Simulation summary

- 1T-palladium ditelluride (PdTe2): PBEsol+DMFT electronic heat capacity coefficient γ 3.441 mJ/(mol K²); vs measured: Sommerfeld coefficient = 6 mJ/(mol K²) (from 0.4 to 3 K, from the normal state's heat capacity, on a single crystal)
- TaOsRh2 [P4/mmm]: PBEsol+DMFT electronic heat capacity coefficient γ 8.608 mJ/(mol K²)